[HSE06] ilmenite-type SnTiO3: theoretical least direct gap = 2.35 eV, theoretical band gap with spin-orbit coupling = 1.88 eV, theoretical least direct gap with spin-orbit coupling = 2.30 eV; vs observed: band gap 1.82 eV (powder, diffuse reflectance)